Simulation summary

hexagonal TaS2(0001) grown on cubic LaSb(100) by r²SCAN+rVV10 → work of separation 0.90 J/m², shortest distance across 2.56 Å, contact potential 2.27 eV
alpha-Ta2SrO6, (010) surface plane by r²SCAN → surface energy 1.06 J/m2
NaRb2P (P63/mmc) by r²SCAN+rVV10 → electron effective mass 0.19 m_e
NpO2 (Fm-3m) by r²SCAN → effective density of valence states at 300 K 5.1e+20 per cm³, distance to the next valence band of its spin 0.00 eV, distance to the valence top of the other spin 2.21 eV
ZnCu2Ba3 (P4/mmm) by r²SCAN → field gradient Vzz (Cu) -0.46 ×10²¹ V/m², field gradient's asymmetry (Cu) 0.00, quadrupole coupling size (Cu) 2.44 MHz, highest NQR line (Cu) 1.22 MHz, field gradient Vzz (Zn) 0.10 ×10²¹ V/m², field gradient's asymmetry (Zn) 0.00
ordered W0.1875Mo0.8125 (Amm2) by r²SCAN → mean Bader charge (W) -0.14 e, mean Bader charge (Mo) 0.03 e
LaNiZr2N4 (Cmcm) by HSE → sizes of the largest moments within atomic spheres (Ni) 0.92 μB
sinoite (Si2N2O), Si vacancy neighboring the O vacancy by PBE0 (remark: v_O–v_Si(-4) may not be converged; v_Si(-4) may not be converged; v_Si can rearrange into a lower defect) → binding energy (positive if they attract) (v_O(0) + v_Si(-4) → v_O–v_Si(-4)) 1.45 eV
NpS2Br2 (C2/m) by r²SCAN+rVV10 → mean Bader charge (Np) 2.03 e, mean Bader charge (S) -0.42 e, mean Bader charge (Br) -0.59 e
Rh3Zn (Imm2) by PBEsol+DMFT → largest lasting moment of a d shell in the paramagnet 0.085 μB, largest instantaneous moment of a d shell 1.254 μB, mass enhancement of the quasiparticles 1.198
Zn8TeSe7 (F-43m), N on Te's site by HSE → transition level above valence band (0/-1) 0.10 eV, transition level below conduction band (0/-1) 2.02 eV
Au3Y2La3 (Immm) by r²SCAN → elastic constant (C11) 91.0 GPa, elastic constant (C12) 43.9 GPa, elastic constant (C13) 46.9 GPa, elastic constant (C22) 77.5 GPa, elastic constant (C23) 42.0 GPa, elastic constant (C33) 85.3 GPa
Ga2NiO4 (P4122), (110) surface plane, top layer half a plane of Ga, then NiGaO4 by r²SCAN+U → moment within spheres of topmost atoms (Ni) 1.64 μB
U2N2Se (P-3m1) by r²SCAN → wavelength (dip in reflectance) 510 nm, reflectance (dip in reflectance) 23 %
Zn2RbSbH2 (Cmcm) by r²SCAN → nearest neighbours (Zn–H) 1.75 Å, nearest neighbours (Zn–Sb) 2.71 Å, nearest neighbours (Rb–H) 3.29 Å
Rh2ZnGe (P4/mmm), Co substituting for Rh, 1 in 16 by HSE → substitution energy 1.88 eV
Au4La3Sr3 (Amm2) by r²SCAN → interband ε2 (3 eV) 3.6, interband ε2 (5 eV) 6.9
Ba2Pd3Ga4Ge (P-4m2) by r²SCAN → nearest neighbours (Pd–Ga) 2.59 Å, nearest neighbours (Ga–Ge) 2.65 Å, nearest neighbours (Ba–Ga) 3.42 Å
BaFe2(PO4)2 (P1) by HSE → sizes of the largest moments within atomic spheres (Fe) 3.48 μB [measured: BaFe2(PO4)2 (R-3): ordered moment = 5 μB (for Fe, powder neutron diffraction)]
La2MgS4 (Pnma), at 300 K by r²SCAN+rVV10 → frequency below which heat is carried in 100 nm grains (50%) 45 cm-1, frequency below which heat is carried in 100 nm grains (90%) 126 cm-1
3R-MoSe2, electron transport by r²SCAN + spin-orbit coupling (remark: The undoped crystal's own electrons and holes change the coefficient by 10 μV/K or more up to 10¹⁸ per cm³ at 900 K, and the second set's often at heavier doping and lower temperature too. Those values hang on the gap, and on giving electrons and holes the same relaxation time. r2SCAN usually makes a gap too narrow. HSE06 gives these bands a gap of 1.37 eV) → Seebeck coefficient at 600 K (doping 1e+18 per cm³) -716 μV/K, Seebeck coefficient at 600 K (doping 1e+19 per cm³) -518 μV/K, Seebeck coefficient at 600 K (doping 1e+20 per cm³) -324 μV/K, Seebeck coefficient at 600 K (doping 1e+21 per cm³) -152 μV/K
Fm-3m NaBr(100) on Pbam PbZrO3(001) by r²SCAN+rVV10 → work of separation 0.945 J/m², shortest distance across 2.51 Å, interface dipole 0.978 eV
Mo6Fe6LaSr11O36 (P1) by r²SCAN+U → elastic constant (C11) 247 GPa, elastic constant (C12) 109 GPa, elastic constant (C13) 139 GPa, elastic constant (C22) 286 GPa, elastic constant (C23) 114 GPa, elastic constant (C33) 240 GPa
Al4CaO7 (C2/c), at 300 K by r²SCAN → frequency below which heat is carried (50%) 80 cm-1, frequency below which heat is carried (90%) 331 cm-1